| Element | First ionization energy (eV) |
|---|---|
| phosphorus (P) | 10.49 |
| sulfur (S) | 10.36 |
| chlorine (Cl) | 12.97 |
| argon (Ar) | 15.76 |